First-principles data

According to r²SCAN+U, Na2Mn3Cl8 (space group C2/m) has a magnetic moment of 0.00 μB per atom.
According to LDA+SOC, Sc4HfTiIn6 (space group I4/mmm) has a magnetic moment of 0.01 μB per atom.
According to r2SCAN meta-GGA, SrCa₆Pd₃O₁₂ (space group P1) has a magnetic moment of 0.00 μB per atom.
At the HSE06+D3 level, BaCaPb (space group Pnma) shows a magnetic moment of 0.00 μB per atom.
At the r2SCAN meta-GGA level, UIrGe (space group Pnma) shows a magnetic moment of 0.00 μB per atom.
According to HSE06 hybrid DFT, Sr₅Mn₅O₁₃ (space group P4/m) has a magnetic moment of 0.00 μB per atom.
According to HSE06+D3, ordered HgTe₀.₈Se₀.₂ (space group R3m) has a magnetic moment of 0.00 μB per atom.
According to r2SCAN meta-GGA, Sc2Ti3Sn4 (space group P21/c) has a magnetic moment of 0.27 μB per atom.
At the r²SCAN+rVV10 level, antimonselite (antimony selenide) shows a magnetic moment of 0.00 μB per atom.
At the r²SCAN+U level, Ba₂YbWO₆ (space group P1̄) shows a magnetic moment of 0.00 μB per atom.
At the r2SCAN meta-GGA level, SmAgUO5 (space group Pca21) (remark: 4f moments left out) shows a magnetic moment of 0.00 μB per atom.
At the r²SCAN+U level, La₄Zn₃O₉ (space group Pnma) shows a magnetic moment of 0.00 μB per atom.
According to r2SCAN meta-GGA, Y7B (space group R-3m) (remark: the magnetic order is undecided) has a magnetic moment of 0.50 μB per atom.
According to r²SCAN+rVV10, Ba₂Sr₅Bi₃O₂ (space group I4/mmm) has a magnetic moment of 0.07 μB per atom.
According to r2SCAN meta-GGA, ScHfGe4 (space group Amm2) has a magnetic moment of 0.00 μB per atom.
At the r2SCAN meta-GGA level, Ti₄Cd₃ (space group P6/mmm) (on the lattice of Ti4In3) shows a magnetic moment of 0.21 μB per atom.
At the v2-sregTM level, FePt3Ni12 (space group P4/mmm) (on the lattice of FeCo3Ni12) shows a magnetic moment of 0.73 μB per atom.
At the r2SCAN meta-GGA level, Fe12Ge3As2 (space group R32) shows a magnetic moment of 1.91 μB per atom.
At the r²SCAN-L level, FeCo₂Ni (space group P4/mmm) shows a magnetic moment of 1.63 μB per atom.
At the r2SCAN meta-GGA level, Pd₂AlO₆ (space group P2/m) shows a magnetic moment of 0.10 μB per atom.
According to DFT (PBEsol), Fe3N (space group P6322) (spins 90° spiral) has a magnetic moment of 0.00 μB per atom. Measurements on Fe3N (P6322) find a saturation moment per atom of 1.51 μB (average per Fe atom).
According to revTPSS, marcasite chromium diantimonide (remark: in its own antiferromagnetic order) has a magnetic moment of 0.00 μB per atom. In experiments on CrSb2 (I4/mcm), the saturation moment per atom is 0.4 μB (saturation moment).
According to r2SCAN meta-GGA, Cu₄ZnFeGe₂S₈ (space group Amm2) has a magnetic moment of 0.00 μB per atom.
According to HSEsol, silver tantalate (AgTaO₃) (space group R3̄c) has a magnetic moment of 0.00 μB per atom.
At the r2SCAN meta-GGA level, NiMoF₆ (space group R3̄) (+1.2% uniaxial strain along [0001]) shows a magnetic moment of 0.00 μB per atom.
At the r²SCAN+U level, Ba₂CoRuO₆ (space group Cm) shows a magnetic moment of 0.37 μB per atom.
At the r²SCAN+rVV10 level, Mn₆SnPo₄ (space group I4/mmm) shows a magnetic moment of 0.00 μB per atom.
According to r²SCAN+U+rVV10, K₃WBr₂Cl₆ (space group C2/m) has a magnetic moment of 0.08 μB per atom.
According to AM05, Ni2VGa (space group Fm-3m) has a magnetic moment of 0.00 μB per atom.
At the r²SCAN+rVV10 level, YBiTe₃ (space group R3m) shows a magnetic moment of 0.00 μB per atom.
At the rSCAN level, L12 TiCo3 (space group Pm-3m) (-0.75% biaxial strain in the (001) plane) (remark: doubtful) shows a magnetic moment of 0.69 μB per atom.
At the r2SCAN meta-GGA level, Li4CaZn (space group P-6m2) shows a magnetic moment of 0.00 μB per atom.